{"compound": "PbSe (110)/GeS (001) stack, lattice match 3", "method": "r2SCAN+rVV10", "work of interfacial separation [J/m²]": 0.352, "shortest interatomic distance across the interface [angstrom]": 2.46, "interface dipole barrier [eV]": -0.675}
{"compound": "monoclinic YKGeS4", "space_group": "P2_1", "system": "(001)-oriented surface, top layer K, then S, from the bulk band edges", "method": "DFT-HSE06", "conduction band minimum below the vacuum level [eV]": 1.3}
{"compound": "rhombohedral BiAlCdTe", "space_group": "R3m", "system": "temperature: 600, bands: hse06, carriers: electrons, doping: 19", "method": "perturbation theory (r2SCAN)", "AMSET input high-frequency relative permittivity": 11.5}
{"compound": "orthorhombic Sc3As2S", "space_group": "Immm", "method": "DFT-PBEsol", "total magnetic moment per atom [μB per atom]": 0.0}
{"compound": "Ir2SnGe", "space_group": "Pmmn", "method": "DFT-r2SCAN", "mean Ir Bader volume [Å³]": 20.1, "mean Sn Bader volume [Å³]": 17.3, "mean Ge Bader volume [Å³]": 12.6}
{"compound": "orthorhombic TiBaO3", "space_group": "Cmc2_1", "method": "DFT-r2SCAN", "minimum principal piezoelectric strain coefficient for a field along the polar axis [pC/N]": -38.7, "maximum thickness-shear electromechanical coupling coefficient k² [%]": 13.0, "maximum effective transverse piezoelectric coefficient e31,f [C m⁻²]": 5.97, "highest thin-film figure of merit for energy harvesting (e31,f²/ε) [GPa]": 25.4}
{"compound": "K2Sc2HfSe6", "space_group": "C2/m", "method": "DFT-HSE06", "calculated band gap E_g [eV]": 2.0}
{"compound": "tetragonal ScCaSb", "space_group": "P4/nmm", "method": "r2SCAN+rVV10", "mean Bader effective charge Q_B of Ca [e]": 1.35, "mean Bader effective charge Q_B of Sc [e]": 0.86, "mean Bader effective charge Q_B of Sb [e]": -2.21}
{"compound": "trigonal Cd2EuSb2", "space_group": "P-3m1", "method": "r2SCAN+rVV10", "CIE L*": 73, "a* (CIELAB colour)": -2, "b*": -2, "C* (CIELAB color)": 3}
{"compound": "cubic CuPtNb6", "space_group": "Pm-3", "method": "DFT-r2SCAN", "N(E_F) [per eV per atom]": 1.19}
{"compound": "rhombohedral Lu4Ba3O9", "space_group": "R3", "method": "DFT-r2SCAN", "remark": "with a line 94% as strong at 130 cm⁻¹", "frequency of the most intense Raman mode in the 120–400 cm⁻¹ range [cm-1]": 216}
{"compound": "Ti2Ni2GeSb", "space_group": "I-42d", "system": "at 600 K", "method": "DFT-r2SCAN", "cutoff frequency for 50% of the phonon heat transport in 100 nm grains [cm-1]": 84, "cutoff frequency for 90% of the phonon heat transport in 100 nm grains [cm-1]": 186}
{"compound": "Ag2HgGeTe2S2", "space_group": "Fmm2", "method": "r2SCAN+rVV10", "V_zz(Te) [×10²¹ V/m²]": -51.3, "(V_xx − V_yy)/V_zz at the Te site": 0.72, "V_zz(S) [×10²¹ V/m²]": 12.1, "(V_xx − V_yy)/V_zz at the S site": 0.04, "size of the S NMR quadrupolar coupling C_Q [MHz]": 20.4, "highest S NQR frequency [MHz]": 10.2}
{"compound": "cubic Mn4VNb", "space_group": "F-43m", "method": "DFT-r2SCAN", "Mn–Mn nearest-neighbor distance [angstrom]": 2.43, "nearest-neighbour Nb–Mn distance [angstrom]": 2.87, "nearest-neighbour V–Mn distance [angstrom]": 2.87}
{"compound": "monoclinic Ti2TlKCs4O7", "space_group": "P2_1", "method": "DFT-r2SCAN", "total magnetic moment per atom [μB per atom]": 0.0}
{"compound": "tetragonal ordered ZnSn0.5Si0.5Bi2", "space_group": "I-4", "method": "PET-OMAD-S (machine-learned potential)", "C44 [GPa]": 22.86, "ν (Hill average)": 0.323, "longitudinal wave speed c_L in a polycrystal [km/s]": 3.005, "transverse elastic wave velocity in the polycrystal [km/s]": 1.535, "Debye temperature from elastic constants [K]": 161.3}
{"compound": "SrYInCl6", "space_group": "P-31c", "method": "DFT-HSE06", "calculated minimum direct band gap [eV]": 4.53, "calculated fundamental gap including spin–orbit effects [eV]": 4.40}
{"compound": "bixbyite In2O3", "space_group": "Ia-3", "method": "DFT-r2SCAN", "slope of E_g versus pressure [meV/GPa]": 33.5, "calculated band gap volume deformation potential [eV]": -5.67, "calculated volume deformation potential of the minimum direct band gap [eV]": -5.67, "bulk modulus (K) [GPa]": 169, "expt.": "bulk modulus 194.24 GPa (cubic)"}
{"compound": "rhombohedral WCaF6", "space_group": "R-3", "method": "r2SCAN+U", "m_e* in the ab plane [m₀]": 25, "c-axis electron effective mass [m₀]": 9.9}
{"compound": "triclinic RhPS4", "space_group": "P-1", "system": "at 300 K", "method": "r2SCAN+rVV10", "median group velocity v_g of the heat carriers in the direction of maximum thermal conductivity [km/s]": 4.2, "median heat-carrier lifetime in the most thermally conductive direction [ps]": 11}
{"compound": "BaB2O4", "space_group": "R-3c", "system": "electrons", "method": "HSE06 + SOC", "Seebeck coefficient (1e+18 cm⁻³ doping, 300 K) [uV/K]": -427, "Seebeck coefficient (1e+19 cm⁻³ doping, 300 K) [uV/K]": -235, "Seebeck coefficient (1e+20 cm⁻³ doping, 300 K) [uV/K]": -84}
{"compound": "Hf3Au2Al4", "space_group": "C2/m", "method": "DFT-r2SCAN", "interband part of Im ε(ω) at a photon energy of 0.5 eV": 40, "interband part of Im ε(ω) at a photon energy of 0.75 eV": 32, "interband part of Im ε(ω) at a photon energy of 1 eV": 30, "interband part of Im ε(ω) at a photon energy of 1.25 eV": 27, "interband part of Im ε(ω) at a photon energy of 1.5 eV": 25, "interband part of Im ε(ω) at a photon energy of 2 eV": 19}
{"compound": "orthorhombic NiLi2O2", "space_group": "Immm", "system": "at 300 K", "method": "r2SCAN+U", "phonon frequency below which 50% of the heat is carried [cm-1]": 122, "phonon frequency below which 90% of the heat is carried [cm-1]": 266}
{"compound": "tetragonal Mn5CrTi4", "space_group": "P4/mmm", "method": "DFT-r2SCAN", "V_zz(Cr) [×10²¹ V/m²]": -1.60, "(V_xx − V_yy)/V_zz at the Cr site": 0.00, "size of the Cr NMR quadrupolar coupling C_Q [MHz]": 5.80, "highest Cr NQR frequency [MHz]": 2.90}
{"compound": "sapphire (Al2O3)", "system": "zirconium incorporated on the aluminum sublattice next to zirconium incorporated on the aluminum sublattice", "method": "PBE0", "double donor level (+2/+1) above E_v [eV]": 5.31, "donor level (+1/0) above E_v [eV]": 5.95, "acceptor level (0/-1) above E_v [eV]": 6.98, "double acceptor level (-1/-2) above E_v [eV]": 8.13}
{"compound": "SnS2", "space_group": "R-3m", "method": "DFT-HSE06", "optical dielectric constant": 6.34, "RI": 2.52, "birefringence δ": 0.512, "reflectivity below the band gap": 0.186, "electronic dipole polarizability [Å³ per formula unit]": 10.6, "expt.": "SnS2 (CdI2 type, P-3m1): size of the birefringence 0.69 (single crystal, at 690 nm); SnS2 (P-3m1): electronic permittivity 7.6 (in the basal plane), refractive index 2.16 (at 589 nm, least principal value)"}
{"compound": "tetragonal Ir4NiLa2P3", "space_group": "P-4m2", "method": "DFT-r2SCAN", "size of the Ni NMR quadrupolar coupling C_Q [MHz]": 4.75, "highest Ni NQR frequency [MHz]": 2.38}
{"compound": "monoclinic V2F7", "space_group": "C2/c", "method": "r2SCAN+U", "electron DOS effective mass [m₀]": 26, "300 K effective density of conduction-band states N_C [cm^-3]": 3.4e+21, "energy separation to the next conduction band of the same spin [eV]": 0.02, "effective hole mass [m₀]": 27, "valence band DOS mass [m₀]": 28, "valence band effective density of states N_v at 300 K [cm^-3]": 3.6e+21}
{"compound": "orthorhombic GaSc3O6", "space_group": "Cmc2_1", "system": "at 600 K", "method": "DFT-r2SCAN", "phononic part of the thermal conductivity [W/(m K)]": 2.7, "phonon thermal conductivity of the isotopically pure crystal [W/(m K)]": 2.7, "lattice thermal conductivity including grain-boundary scattering (100 nm grains) [W/(m K)]": 2.4, "thermal diffusivity due to phonons [mm²/s]": 0.77, "C_V per unit volume [MJ/(m³ K)]": 3.47, "heat-capacity-weighted phonon–phonon linewidth in per cent of frequency": 5.2}
{"compound": "monoclinic DyNa2SbTe4", "space_group": "P2/m", "method": "r2SCAN+rVV10", "CBM effective mass [m₀]": 0.23}
{"compound": "orthorhombic Zr2Mg3O7", "space_group": "Cmcm", "method": "MPB, on r2SCAN with the gap of HSE06", "shortest anomalous-dispersion wavelength λ_min of a waveguide [nm]": 635}
{"compound": "tetragonal InRhY2", "space_group": "P4/mmm", "method": "DFT-r2SCAN", "(ρλ)_max (worst transport axis) [×10⁻¹⁶ Ω m²]": 33.4}